First-principles data

Q: What does PBEsol+DMFT give for intermetallic Mn4Fe3CoAl4 (space group #107)?
A: The largest local d moment surviving at long times in the paramagnet is 1.256 μ_B, the largest instantaneous d-shell magnetic moment is 2.050 μ_B and the effective mass enhancement is 2.334.

Q: What does HSE06 give for Bi2NiPtO6 (bismuth nickel platinum oxide) (space group #146)?
A: The computed minimum vertical gap between the valence and conduction bands is 2.51 eV and the computed fundamental gap including spin–orbit effects is 2.43 eV.

Task: estimate the r²SCAN+U result for BaNi2(AsO4)2 (space group #148).
Answer: occupation n_4p per As atom 1.2, occupied As 4p band centre relative to the VBM -4.89 eV, occupation n_2p per O atom 5.1 and occupied O 2p band centre relative to the VBM -2.70 eV

Task: estimate the r²SCAN+rVV10 result for Pb2CeCl8 (lead cerium chloride) (space group #12).
Answer: electron effective mass for density of states calculations 36 m0, effective DOS N_c (T = 300 K) 5.5e+21 per cm³, energy distance from the lowest conduction band to the next 0.08 eV, hole effective mass m_p* 4.3 m0, density of states effective mass of holes 9.8 m0 and effective valence band density of states (300 K) 7.7e+20 per cm³

Q: What does r²SCAN give for a (101)-oriented surface of PtSbAs (space group #62)?
A: The E_surf is 0.8 J/m^2.

Q: What does r²SCAN give for a (10-11)-oriented surface of ScAlTeO6 (space group #163) (a half layer of ScO2 termination above Al, from the bulk band edges)?
A: The conduction band minimum below the vacuum level is 3.1 eV.

Q: What does r²SCAN+U give for CsV4Se8O24Cl (space group #79)?
A: The minimum vanadium–oxygen bond distance d_min is 1.64 Å, the minimum selenium–oxygen bond distance d_min is 1.67 Å, the minimum selenium–chlorine bond distance d_min is 3.01 Å and the minimum cesium–chlorine bond distance d_min is 3.54 Å.

Q: What does r²SCAN give for a (100)-oriented surface of LaThSiO4N (space group #14)?
A: The E_surf is 0.6 J/m^2.

Task: estimate the r²SCAN result for intermetallic La2Pd9Bi (space group #123).
Answer: real part of the dielectric function at 633 nm 10 and ε″(633 nm) 21

Q: What does r²SCAN give for Cu5AuAl2 (space group Pbam)?
A: The width of the hyperbolic frequency range is 0.00 eV and the average interband ε₂ between 800 and 2500 nm is 9.9.

Task: estimate the AM05 result for intermetallic MnCo5Pt2 (space group #139).
Answer: D(E) averaged from about 0.2 eV below to about 0.2 eV above E_F 1.260 states/eV per atom, spin polarization near E_F -47.35 % and largest atomic spin magnetic moment 3.116 μ_B

Task: estimate the r²SCAN+rVV10 result for Pm-3m LaPb3(100) on R-3c Al2O3(01-12) (remark: this method failed a lab check: work of separation).
Answer: work per unit area to separate the interface into two free surfaces 1.37 J/m^2

Task: estimate the r²SCAN+rVV10 result for tetragonal MnGa (001) on a trigonal Sm2O2S (01-11) substrate, lattice match 3 (remark: this method failed a lab check: work of separation).
Answer: work per unit area to separate the interface into two free surfaces 1.16 J/m^2

Task: estimate the r²SCAN+rVV10 result for orthorhombic MoGe2 (001) on a trigonal Ta2C (0001) substrate.
Answer: work per unit area to separate the interface into two free surfaces 4.19 J/m^2, shortest film–substrate distance 2.46 Å and work function of MoGe2 minus that of Ta2C -0.76 eV

Task: estimate the r²SCAN result for ScFeC2 (scandium iron carbide) (space group #129).
Answer: average net Bader charge per Sc atom 1.74 e, average net Bader charge per Fe atom 0.47 e and average net Bader charge per C atom -1.11 e

Q: What does r²SCAN+rVV10 give for UO2(O2)·4H2O (space group C2/c)?
A: The energy above the hull (EAH) is 18 meV atom⁻¹, the energy of cohesion is 4.30 eV atom⁻¹, the D_calc is 3.90 g/cm³ and the formation energy per atom including spin-orbit coupling is -1.511 eV atom⁻¹.
In the lab, it shows a density of 3.64 g/cm³ (studtite, calculated from lattice constants, X-ray cell) and a formation enthalpy of -2344 kJ/mol for UH8O8 (at 25 °C, by oxide melt solution calorimetry).

Q: What does r²SCAN+SOC give for hole transport in Ag2CdGeTe2Se2 (space group #5) (remark: The undoped crystal's own electrons and holes change the coefficient by 10 μV/K or more up to 10¹⁹ per cm³ at 600 K and up to 10²⁰ at 900 K, and the second set's often at heavier doping and lower temperature too. Those values, of which some even have their sign reversed, hang on the gap, and on giving electrons and holes the same relaxation time. r2SCAN usually makes a gap too narrow. HSE06 gives these bands a gap of 0.67 eV)?
A: The 900 K Seebeck coefficient when doped to 1e+18 carriers per cubic centimeter is -107 uV/K, the 900 K Seebeck coefficient when doped to 1e+19 carriers per cubic centimeter is 77 uV/K, the 900 K Seebeck coefficient when doped to 1e+20 carriers per cubic centimeter is 289 uV/K and the 900 K Seebeck coefficient when doped to 1e+21 carriers per cubic centimeter is 141 uV/K.

Q: What does r²SCAN+rVV10 give for AuZrTe2 (space group Amm2)?
A: The enthalpy of formation is -0.7 eV atom⁻¹.

Q: What does r²SCAN give for CsC4O3N2H4I (space group P-1)?
A: The elastic tensor component C45 is 0.3 GPa, the elastic tensor component C46 is 1.1 GPa and the elastic tensor component C56 is 0.1 GPa.

Q: What does r²SCAN, with independent particles give for BiNiSe (bismuth nickel selenide) (space group #198)?
A: The Im(ñ) of the film at 193 nm is 1.99, the Re(ñ) of the film at 193 nm is 1.57 and the thickness needed to block 193 nm light to OD 3 is 54 nm.

Q: What does r²SCAN give for Ti3VCrMnC (space group #216)?
A: The shear modulus G is 83 GPa and the Young's modulus E is 205 GPa.

Q: What does PBEsol give for In6N5As (space group P31m)?
A: The lowest zone-center optical phonon frequency (negative if imaginary) is 69.82 cm-1.

Q: What does r²SCAN give for MoN (space group P63/mmc) (-0.5% biaxial strain in the (11-20) plane)?
A: The D(E) averaged from about 0.2 eV below to about 0.2 eV above E_F is 0.357 states/eV per atom, the elastic strain energy is 1.213 meV atom⁻¹ and the average in-plane stress (σ_xx + σ_yy)/2 (tensile > 0) is -3.937 GPa.

Q: What does r²SCAN give for the B-Fe pair (B_Ga–Fe_Ga) in α-gallium(III) nitride?
A: The binding energy of the complex (energy released on pairing) for B_Ga^1+ + Fe_Ga^0 ⇌ (B_Ga–Fe_Ga)^1+ is 0.54 eV, the binding energy of the complex (energy released on pairing) for B_Ga^0 + Fe_Ga^0 ⇌ (B_Ga–Fe_Ga)^0 is 0.04 eV and the binding energy of the complex (energy released on pairing) for B_Ga^0 + Fe_Ga^1- ⇌ (B_Ga–Fe_Ga)^1- is 0.20 eV.

Q: What does r²SCAN+rVV10 give for the (101) surface of C6H6CdN10O2S (space group P-1) (ending in NS over N)?
A: The Δz of surface N (positive away from the slab center) is 0.25 Å and the Δz of surface S (positive away from the slab center) is -0.72 Å.

Task: estimate the r²SCAN result for intermetallic Ti2Ru3Ga (space group #164).
Answer: occupation n_4p per Ga atom 2.3 and normalized first moment of the occupied Ga 4p projected density of states about E_F -3.37 eV

Task: estimate the r²SCAN result for Nb4Mo2Ga3C3 (space group C2/c).
Answer: minimum molybdenum–carbon bond distance d_min 2.13 Å, minimum niobium–carbon bond distance d_min 2.17 Å and minimum molybdenum–gallium bond distance d_min 2.74 Å

Task: estimate the r²SCAN+rVV10 result for a chalcopyrite CuAlTe2 (110)/tetragonal AlInAs2 (100) [zincblende (110)] stack (remark: not checked against measurements).
Answer: valence-band edge of CuAlTe2 above that of AlInAs2 0.42 eV and conduction-band edge of CuAlTe2 above that of AlInAs2 0.85 eV

Q: What does r²SCAN give for calcium magnesium disilicate diopside?
A: The frequency of the strongest IR mode is 861 cm-1, the integrated IR intensity (strongest peak) is 1066 km/mol, the total intensity of the IR-active modes is 6940 km/mol and the maximum polar LO phonon wavenumber is 1136 cm-1.

Q: What does r²SCAN give for Ag2Hf(PO4)2 (space group #147)?
A: The frequency of the strongest IR mode is 956 cm-1, the integrated IR intensity (strongest peak) is 5170 km/mol, the total intensity of the IR-active modes is 10817 km/mol and the maximum polar LO phonon wavenumber is 1219 cm-1.

Q: What does r²SCAN give for Ta5Ge3B (space group #193)?
A: The g(E_F) is 0.43 per eV per atom.

Task: estimate the PBEsol result for CaBa4Se3S2 (space group Cm) (on the lattice of CaPb4Se3S2).
Answer: lowest zone-center optical phonon frequency (negative if imaginary) 48.73 cm-1, mean electronic dielectric constant ε_∞ 6.208 and long-wavelength refractive index n_∞ averaged over polarisation directions 2.492